MgZnAl2O5 [P3m1, No. 156] by r²SCAN → shear modulus 82 GPa, Young's modulus 216 GPa
Nd2CdGe2 [P4/mbm] by r²SCAN → shear modulus 44.8 GPa, Young's modulus 112 GPa, Poisson ratio 0.25, density 7.44 g/cm³, hydrostatic bulk modulus 73.2 GPa, universal anisotropy index 1.1
Zn3Mn9O16 [P-4m2] by r²SCAN+U → shear modulus 59.6 GPa, Young's modulus 158 GPa, Poisson ratio 0.33, density 5.13 g/cm³, hydrostatic bulk modulus 150 GPa, universal anisotropy index 0.74
Y6PtSe3S2 [C2/m] by r²SCAN → shear modulus 44.2 GPa, Young's modulus 112 GPa, Poisson ratio 0.27, density 6.11 g/cm³, hydrostatic bulk modulus 79.9 GPa, universal anisotropy index 0.93
FeRhSi [P4/nmm, No. 129] by r²SCAN → shear modulus 73.8 GPa, Young's modulus 198 GPa, Poisson ratio 0.34, density 8.17 g/cm³, hydrostatic bulk modulus 212 GPa, universal anisotropy index 3.9
half-Heusler titanium nickel stannide [F-43m, No. 216] by r²SCAN+rVV10 → shear modulus 78 GPa, Young's modulus 198 GPa; vs expt.: shear modulus 67.5 GPa (half-Heusler, isotropic polycrystal, printed as c44, RUS), Young's modulus 171.6 GPa
KTi2F7 [P2/m, No. 10] by r²SCAN+U → shear modulus 39 GPa, Young's modulus 101 GPa
Cu2SiTe3 [Cc, No. 9] by r²SCAN → shear modulus 29 GPa, Young's modulus 74 GPa
Ta2NbB6 [P6/mmm, No. 191] by PBEsol → shear modulus 216 GPa, Young's modulus 527 GPa
Zr2Zn2Sn [Cmmm, No. 65] by r²SCAN → shear modulus 62.9 GPa, Young's modulus 159 GPa, Poisson ratio 0.27, density 7.62 g/cm³, hydrostatic bulk modulus 113 GPa, universal anisotropy index 0.50
Y4Ni2AlGe4 [C2/m, No. 12] by r²SCAN → shear modulus 63.4 GPa, Young's modulus 156 GPa, Poisson ratio 0.23, density 6.18 g/cm³, hydrostatic bulk modulus 97.5 GPa, universal anisotropy index 0.42
NaFe3O5 [Pnnm, No. 58] by r²SCAN+U → shear modulus 64 GPa, Young's modulus 164 GPa